Computed values

| compound | symmetry | system | functional | remark | result | observed |
|---|---|---|---|---|---|---|
| tetragonal BaIn₂Se₄ | I422 | - | r2SCAN+rVV10 | - | bulk elastic modulus 30 GPa | - |
| hexagonal ordered CuZn₂Ge₀.₅Si₀.₅ | P-6m2 | at the lattice parameters of Rh₂Zn₄GeSi | r2SCAN | - | density of states within about 0.2 eV of the Fermi energy 0.300 states/eV per atom | - |
| rhombohedral ScGa(BO₃)₂ | R-3 | - | r2SCAN | - | atomic volume 9.3 Å3/atom | - |
| tetragonal FeCo₅Ga₂ | I4/mmm | +2% [100] uniaxial strain, lateral dimensions fixed | r2SCAN | - | density of states within about 0.2 eV of the Fermi energy 0.525 states/eV per atom; spin polarisation near the Fermi level -40.00 %; largest on-site spin moment 3.029 μB | - |
| tetrarooseveltite (BiAsO₄) | - | non-spin-polarized | r2SCAN | - | atomic volume 12.7 Å3/atom | BiAsO4 (I41/a): volume = 12.58 Å³/atom (diffraction) |
| monoclinic Nd₂Ta₂O₇Cl₂ | C2/m | for T = 600 K | r2SCAN | - | frequency at 50% cumulative lattice thermal conductivity 69 cm^-1; frequency at 90% cumulative lattice thermal conductivity 287 cm^-1 | - |
| alpha-quartz SiO₂ | - | C atom occupying a Si lattice site neighboring an O interstitial | PBE0 | - | (+/0) level relative to the valence band maximum 2.12 eV | - |
| ScIrH3 | Cmcm | - | r2SCAN | - | ΔH_f -0.65 eV per atom | - |
| orthorhombic ordered Cs₀.₅K₀.₅AuSe | Amm2 | - | r2SCAN+rVV10 | - | m_e* along a 0.29 m₀; electron m* (∥ c) 0.42 m₀; conduction-band effective mass along b 1.1 m₀ | - |
| ZnSe2O5 | Pbcn | holes | r2SCAN + SOC | - | (PF/τ)_max (300 K) 6.9 ×10¹⁰ W/(m K² s); (PF/τ)_max (600 K) 15 ×10¹⁰ W/(m K² s); (PF/τ)_max (900 K) 20 ×10¹⁰ W/(m K² s) | - |
| orthorhombic Ca₂Ga₃ | Fdd2 | - | r2SCAN | metallic, and in good metals electrons carry most of the heat | bulk modulus divided by modulus of rigidity 1.47; v_l 4.74 km s⁻¹; speed of sound (transverse waves) 2.83 km s⁻¹; Debye sound velocity v_D 3.13 km s⁻¹; Debye temperature (Θ_D) 329 K; amorphous limit of the lattice thermal conductivity 0.72 W/mK | - |
| orthorhombic Sc₂NiAs | Amm2 | - | r2SCAN | - | average volume of scandium atoms by Bader partitioning 11.5 Å3; average volume of nickel atoms by Bader partitioning 22.2 Å3; average volume of arsenic atoms by Bader partitioning 25.4 Å3 | - |
| film of VH₂ (110) on tetragonal GeO₂ (110) | - | - | r2SCAN+rVV10 | this method failed a lab check: work of separation | interfacial work of separation 1.86 J/m^2 | - |
| tetragonal LiThPdGe₂ | I-4m2 | - | r2SCAN | - | worst-axis resistivity scaling figure of merit ρ_0 × λ 23.8 ×10⁻¹⁶ Ω m² | - |
| tetragonal La₂Cu₃GaGe₄ | P-4m2 | - | r2SCAN | - | 5d-projected local density of states at the Fermi level per eV per lanthanum atom 0.22; 4f-projected local density of states at the Fermi level per eV per lanthanum atom 0.079; 3d-projected local density of states at the Fermi level per eV per copper atom 0.072; 4s-projected local density of states at the Fermi level per eV per gallium atom 0.058; 4p-projected local density of states at the Fermi level per eV per gallium atom 0.076; 4s-projected local density of states at the Fermi level per eV per germanium atom 0.025 | - |
| monoclinic Y₆InAs₂Se₃ | C2/m | - | r2SCAN+rVV10 | - | band center ε_4s − E_F of occupied As states -11.31 eV; per-atom electron population of the occupied As(4p) states 3.9; band center ε_4p − E_F of occupied As states -3.19 eV; per-atom electron population of the occupied Se(4p) states 4.6; band center ε_4p − E_F of occupied Se states -4.75 eV | - |